1. Cs2HfO3 [Cmcm]: r2SCAN+rVV10 mean atomic volume 25 Å3/atom
2. Ru-Os-Al compound Ru3OsAl8 [#71]: PBEsol mean separation ⟨d⟩ between ruthenium and its 14 closest neighbors 2.781 angstrom
3. wurtzite InN: PBEsol mean atomic volume 16 Å3/atom; vs experiment: volume 15.39 Å³/atom (diffraction)
4. CrB-type YSi [Cmcm]: PBEsol with the coupling to phonons linear specific heat coefficient 3.06 mJ/(mol K²)